We ran DFT (r2SCAN) on orthorhombic Y4MgAg3 in Pmmm, No. 47 and found that its energy above hull is 13 meV/atom, its cohesive energy is 3.61 eV/atom, its states at Fermi level is 0.70 per eV per atom, its unenhanced Sommerfeld coefficient is 13.12 mJ/(mol K²) and its density is 5.93 g/cm³.
We ran DFT (PBEsol) on antiperovskite Mg3NBi and found that its mean linear thermal expansion coefficient at 300 K is 14.57 10⁻⁶/K, its mean Grüneisen parameter at 300 K is 1.585, its heat capacity at constant pressure at 300 K is 112.30 J/(mol K) and its entropy at 298.15 K is 134.65 J/(mol K).
When tetragonal Fe4TiSi3 in P4/mmm, No. 123 is calculated with PBEsol+DMFT, the electronic heat capacity coefficient γ is 3.568 mJ/(mol K²).
When tetragonal Pd8Sn in I4/mmm, No. 139 is calculated with PBEsol+DMFT, the electronic heat capacity coefficient γ is 19.215 mJ/(mol K²).
When trigonal AuAgCo2In2 in P3m1, No. 156 is calculated with PBEsol+DMFT, the electronic heat capacity coefficient γ is 52.362 mJ/(mol K²).
When Zn2In3Ga4 in C2/m is calculated with DFT (r2SCAN), the energy above hull is 83 meV/atom, the cohesive energy is 2.31 eV/atom, the states at Fermi level is 0.37 per eV per atom, the unenhanced Sommerfeld coefficient is 7.74 mJ/(mol K²) and the density is 6.75 g/cm³.
We ran PBEsol+DMFT on the (11-20) surface of CoAg2Cu in R3m (4.1 Å film) and found that its electronic heat capacity coefficient γ is 33.976 mJ/(mol K²).
When orthorhombic EuAu2In4 in Pnma, No. 62 is calculated with DFT (r2SCAN), the energy above hull is 0.0 meV/atom, the cohesive energy is 3.18 eV/atom, the states at Fermi level is 0.41 per eV per atom, the unenhanced Sommerfeld coefficient is 6.65 mJ/(mol K²), the density is 10.21 g/cm³ and the formation energy with spin-orbit coupling is -0.540 eV/atom.
When hexagonal GdRh3 in P63/mmc, No. 194 is calculated with DFT (r2SCAN), the energy above hull is 0.0 meV/atom, the cohesive energy is 5.65 eV/atom, the states at Fermi level is 0.83 per eV per atom, the unenhanced Sommerfeld coefficient is 7.84 mJ/(mol K²) and the density is 11.21 g/cm³.
When hexagonal MoAl5 in P6322, No. 182 is calculated with DFT (r2SCAN), the entropy at 298.15 K is 132.96 J/(mol K).
When tetragonal Y4NpN5 in I4/m, No. 87 is calculated with DFT (r2SCAN), the energy above hull is 0.0 meV/atom, the cohesive energy is 6.37 eV/atom, the states at Fermi level is 0.22 per eV per atom, the unenhanced Sommerfeld coefficient is 5.2 mJ/(mol K²), the density is 7.49 g/cm³ and the formation energy with spin-orbit coupling is -1.891 eV/atom.
We ran a learned potential, harmonic, on a structure that the potential relaxed and DFT didn't on orthorhombic InSi2P in Pmn21, No. 31 and found that its ratio of the lowest phonon gap's upper edge to its lower (1 if there is no gap) by a learned potential is 1.05, its zero-point energy by a learned potential is 51.3 meV per atom and its vibrational entropy at 298 K by a learned potential is 99.2 J/(mol K).
When Hg3BeSe4 in I-42m is calculated with r2SCAN+rVV10, the vibrational entropy (50 K) is 85.6 J/(mol K), the vibrational entropy (100 K) is 164.8 J/(mol K), the vibrational entropy (200 K) is 274.4 J/(mol K), the vibrational entropy (298 K) is 346.4 J/(mol K), the vibrational entropy (600 K) is 480.8 J/(mol K) and the vibrational entropy (1000 K) is 581.6 J/(mol K).
We ran DFT (r2SCAN) on orthorhombic Y5CoAg2 in Pbam, No. 55 and found that its energy above hull is 40 meV/atom, its cohesive energy is 4.04 eV/atom, its states at Fermi level is 0.85 per eV per atom, its unenhanced Sommerfeld coefficient is 16.08 mJ/(mol K²) and its density is 5.74 g/cm³.
When non-crystalline SbTeS (atomic ratio Sb:Te:S = 59:12:29) is calculated with r2SCAN+rVV10 (remark: a learned potential made the glass), the vibrational entropy at 300 K is 5.23 k_B per atom and the zero-point energy is 24.2 meV/atom.
When monoclinic NiSnSb2S6 in C2/m, No. 12 is calculated with PET-OMat, harmonic, at constant volume, on a structure that the potential relaxed and DFT didn't, the harmonic heat capacity at 298 K by a learned potential is 233 J/(mol K).
We ran DFT (r2SCAN) on monoclinic Pd6PtBi2 in C2/m, No. 12 and found that its energy above hull is 32 meV/atom, its cohesive energy is 4.05 eV/atom, its states at Fermi level is 0.55 per eV per atom, its unenhanced Sommerfeld coefficient is 11.61 mJ/(mol K²), its density is 13.52 g/cm³ and its formation energy with spin-orbit coupling is -0.117 eV/atom.
When non-crystalline Zr–Y–O (21.4 at.% Zr, 14.3 at.% Y and 64.3 at.% O) is calculated with r2SCAN+rVV10 (remark: a learned potential made the glass), the vibrational entropy at 300 K is 2.39 k_B per atom and the zero-point energy is 64.6 meV/atom.
In the lab, TlI (Cmcm) shows a standard entropy of 128 J/(mol K) (298.15 K, evaluated compilation). When orthorhombic thallous iodide (TlI) is calculated with r2SCAN+rVV10, the vibrational entropy (50 K) is 40.0 J/(mol K), the vibrational entropy (100 K) is 71.2 J/(mol K), the vibrational entropy (200 K) is 104.8 J/(mol K), the vibrational entropy (298 K) is 124.6 J/(mol K), the vibrational entropy (600 K) is 159.4 J/(mol K) and the vibrational entropy (1000 K) is 184.8 J/(mol K).
When TaMn4Pt in F-43m is calculated with PBEsol+DMFT, the electronic heat capacity coefficient γ is 22.974 mJ/(mol K²).
When monoclinic Ca2PdGa3 in Cm, No. 8 is calculated with DFT (r2SCAN), the energy above hull is 0.0 meV/atom, the cohesive energy is 3.49 eV/atom, the states at Fermi level is 0.32 per eV per atom, the unenhanced Sommerfeld coefficient is 4.44 mJ/(mol K²) and the density is 5.30 g/cm³.
When tetragonal LaCoIrGe2 (100) in I-4m2, No. 119 (film thickness 4.1 Å) is calculated with PBEsol+DMFT, the electronic heat capacity coefficient γ is 15.195 mJ/(mol K²).
We ran r2SCAN+U on Cu3PtO6 in P1 and found that its energy above hull is 102 meV/atom, its states at Fermi level is 0.15 per eV per atom, its unenhanced Sommerfeld coefficient is 3.5 mJ/(mol K²), its density is 7.88 g/cm³ and its formation energy with spin-orbit coupling is -0.614 eV/atom.
When Ba3In8Ga3 in C2/m is calculated with DFT (r2SCAN), the energy above hull is 86 meV/atom, the cohesive energy is 2.86 eV/atom, the states at Fermi level is 0.43 per eV per atom, the unenhanced Sommerfeld coefficient is 14.0 mJ/(mol K²) and the density is 6.46 g/cm³.